Calculated properties

Task: estimate the rMS-RPBEl result for 1T-NiTe2 (P-3m1).
Answer: volume per atom 22 A^3/atom
In the lab, NiTe2 (P-3m1) shows a volume of 22.94 Å³/atom (diffraction).

Task: estimate the r2SCAN result for EuSO5H (P21/c).
Answer: volume per atom 11 A^3/atom
In experiments on it, the volume is 11.01 Å³/atom (90 K, diffraction).

Q: What does r²SCAN+rVV10 give for Ga2Au2Li (Pmmn)?
A: The volume per atom is 17 A^3/atom.

Task: estimate the GAM result for BaSbO2Cl (Cmcm).
Answer: volume per atom 22 A^3/atom
In the lab, it shows a volume of 20.63 Å³/atom (diffraction).